Simulation summary

[RPBE] hexagonal strontium digermanide (SrGe2) (No. 191): E_form = -0.41 eV per atom
[r²SCAN] orthorhombic dysprosium orthoaluminate (DyAlO3) (No. 74) (remark: 4f moments left out): magnetic moment = 0.00 μB/atom
[optB88-vdW] GaAlP2 (P-4m2): mh* (harmonic average over directions) = 0.281 m_e
[r2SCAN+rVV10] Li2PbCl6 (P312): average volume per atom = 22.4 Å³ per atom
[r²SCAN] tetragonal Re2BeAlSi2 (No. 99): average volume per atom = 12.7 Å³ per atom
[r²SCAN] AlBPSb (P3m1), +1.6% uniaxial strain along [0001]: average volume per atom = 19.8 Å³ per atom
[r2SCAN+D3] rhombohedral ordered Cd0.5Zn0.5Te (No. 160): magnetic moment = 0.00 μB/atom
[r²SCAN] tetragonal LaCu2O4 (No. 88): density = 6.51 g/cm³, formation energy ΔEcp relative to the most competing phases = -16 meV per atom
[r2SCAN+rVV10] monoclinic La2NbReN6 (No. 7): density = 8.19 g/cm³, formation energy ΔEcp relative to the most competing phases = 5 meV per atom, crystal binding energy relative to isolated atoms = 6.42 eV per atom
[r²SCAN] cubic Ba2RhNbO6 (No. 225), species: O2, start: crystal: energy liberated on incorporation of O2 = 0.83 eV per molecule, O2 mass uptake (step 1) = 1.4 %
[r²SCAN] 1T-niobium(IV) sulfide (No. 164): average volume per atom = 20.4 Å³ per atom
[r²SCAN] Ta (Im-3m), +0.5% biaxial strain in the (001) plane: average volume per atom = 18.1 Å³ per atom; vs experimental value: unstrained Ta (Im-3m): volume 18.01 Å³/atom (diffraction)
[MACE-MPA-0 (machine-learned potential)] TaNbCN (Pmm2): lowest q = 0 optical phonon frequency ν_opt (minus sign if imaginary) = 121.8 cm-1
[r2SCAN with spin-orbit coupling] Hg3In2Se6 (C2): r2SCAN+SOC band gap = 0.41 eV
[PBEsol+DMFT at 600 K with a fixed double counting, paramagnetic] monoclinic Ni2V5S10 (No. 12), double counting: fixed, kelvin: 600: DMFT gap in the paramagnetic phase = 0.0 eV, DMFT mass enhancement = 2.1, Sommerfeld coefficient γ per formula unit from DMFT = 106.9 mJ/(mol K²), largest screened local moment along one axis from paramagnetic DMFT = 1.0 μB, largest DMFT instantaneous local moment m_inst along the spin quantisation axis = 2.05 μB
[r2SCAN+rVV10] rhombohedral Cs3Ge3SbCl12 (No. 160): formation energy ΔEcp relative to the most competing phases = 27 meV per atom